{"formula": "orthorhombic CrAlS3", "sg": "Pnma", "xc": "r2SCAN meta-GGA", "phonon entropy at 50 K [J/(mol K)]": 6.5, "phonon entropy at 100 K [J/(mol K)]": 27.0, "phonon entropy at 200 K [J/(mol K)]": 75.0, "phonon entropy at 298 K [J/(mol K)]": 114.5, "phonon entropy at 600 K [J/(mol K)]": 194.5, "phonon entropy at 1000 K [J/(mol K)]": 256.5}
{"formula": "cubic Sn7Ir3", "sg": "Im-3m", "xc": "r2SCAN meta-GGA", "phonon entropy at 50 K [J/(mol K)]": 45, "phonon entropy at 100 K [J/(mol K)]": 145, "phonon entropy at 200 K [J/(mol K)]": 292, "phonon entropy at 298 K [J/(mol K)]": 387, "phonon entropy at 600 K [J/(mol K)]": 558, "phonon entropy at 1000 K [J/(mol K)]": 684}
{"formula": "tetragonal Al2Pt5Y", "sg": "I4/mmm", "xc": "r2SCAN meta-GGA", "phonon entropy at 50 K [J/(mol K)]": 35.2, "phonon entropy at 100 K [J/(mol K)]": 105.6, "phonon entropy at 200 K [J/(mol K)]": 212.8, "phonon entropy at 298 K [J/(mol K)]": 285.6, "phonon entropy at 600 K [J/(mol K)]": 420.0, "phonon entropy at 1000 K [J/(mol K)]": 520.8}
{"formula": "BaLaCuSe3", "sg": "Pnma", "xc": "r2SCAN+rVV10", "phonon entropy at 50 K [J/(mol K)]": 36.6, "phonon entropy at 100 K [J/(mol K)]": 101.4, "phonon entropy at 200 K [J/(mol K)]": 192.0, "phonon entropy at 298 K [J/(mol K)]": 249.0, "phonon entropy at 600 K [J/(mol K)]": 352.2, "phonon entropy at 1000 K [J/(mol K)]": 427.8}
{"formula": "hexagonal V3MnS8", "sg": "P63mc", "xc": "r2SCAN meta-GGA", "phonon entropy at 50 K [J/(mol K)]": 18, "phonon entropy at 100 K [J/(mol K)]": 78, "phonon entropy at 200 K [J/(mol K)]": 208, "phonon entropy at 298 K [J/(mol K)]": 308, "phonon entropy at 600 K [J/(mol K)]": 505, "phonon entropy at 1000 K [J/(mol K)]": 655}
{"formula": "BaCuCrSe3", "sg": "P21/m", "xc": "r2SCAN meta-GGA", "phonon entropy at 50 K [J/(mol K)]": 28.8, "phonon entropy at 100 K [J/(mol K)]": 85.2, "phonon entropy at 200 K [J/(mol K)]": 171.0, "phonon entropy at 298 K [J/(mol K)]": 226.8, "phonon entropy at 600 K [J/(mol K)]": 329.4, "phonon entropy at 1000 K [J/(mol K)]": 405.0}
{"formula": "C10H12Br2CuN4O2", "sg": "P-1", "xc": "r2SCAN+rVV10", "phonon entropy at 50 K [J/(mol K)]": 59, "phonon entropy at 100 K [J/(mol K)]": 149, "phonon entropy at 200 K [J/(mol K)]": 291, "phonon entropy at 298 K [J/(mol K)]": 403, "phonon entropy at 600 K [J/(mol K)]": 688, "phonon entropy at 1000 K [J/(mol K)]": 970}
{"formula": "cubic Mg6SiO8", "sg": "Fm-3m", "xc": "r2SCAN meta-GGA", "phonon entropy at 50 K [J/(mol K)]": 2, "phonon entropy at 100 K [J/(mol K)]": 20, "phonon entropy at 200 K [J/(mol K)]": 98, "phonon entropy at 298 K [J/(mol K)]": 186, "phonon entropy at 600 K [J/(mol K)]": 399, "phonon entropy at 1000 K [J/(mol K)]": 579}
{"formula": "rhombohedral YScB2O6", "sg": "R-3", "xc": "r2SCAN meta-GGA", "phonon entropy at 50 K [J/(mol K)]": 7, "phonon entropy at 100 K [J/(mol K)]": 33, "phonon entropy at 200 K [J/(mol K)]": 96, "phonon entropy at 298 K [J/(mol K)]": 152, "phonon entropy at 600 K [J/(mol K)]": 283, "phonon entropy at 1000 K [J/(mol K)]": 398}
{"formula": "rhombohedral KIO3 (potassium iodate)", "sg": "R3c", "measured": "KIO3 (P1): standard entropy = 36.2 cal/(mol K) (298 K)", "xc": "r2SCAN meta-GGA", "phonon entropy at 50 K [J/(mol K)]": 23.5, "phonon entropy at 100 K [J/(mol K)]": 59.5, "phonon entropy at 200 K [J/(mol K)]": 113.5, "phonon entropy at 298 K [J/(mol K)]": 152.0, "phonon entropy at 600 K [J/(mol K)]": 229.5, "phonon entropy at 1000 K [J/(mol K)]": 290.5}
{"formula": "monoclinic VTe2 (vanadium ditelluride)", "sg": "C2/m", "measured": "standard entropy = 113.5 J/(mol K) (298.15 K, from calorimetric heat capacity)", "xc": "r2SCAN+rVV10", "phonon entropy at 50 K [J/(mol K)]": 18.0, "phonon entropy at 100 K [J/(mol K)]": 48.3, "phonon entropy at 200 K [J/(mol K)]": 91.8, "phonon entropy at 298 K [J/(mol K)]": 120.0, "phonon entropy at 600 K [J/(mol K)]": 171.3, "phonon entropy at 1000 K [J/(mol K)]": 209.1}
{"formula": "orthorhombic CdAg2GeS4", "sg": "Pna21", "xc": "r2SCAN meta-GGA", "phonon entropy at 50 K [J/(mol K)]": 59.2, "phonon entropy at 100 K [J/(mol K)]": 124.8, "phonon entropy at 200 K [J/(mol K)]": 225.6, "phonon entropy at 298 K [J/(mol K)]": 296.0, "phonon entropy at 600 K [J/(mol K)]": 428.8, "phonon entropy at 1000 K [J/(mol K)]": 529.6}